DFT results

According to a hybrid's calculation of manganese's light (HSE06 ΔSCF on r²SCAN+U's structure, scaled to measurement), CaPtO<sub>3</sub> (Cmcm, orthorhombic) has an E<sub>em</sub>(Mn²⁺) of 2.174 eV.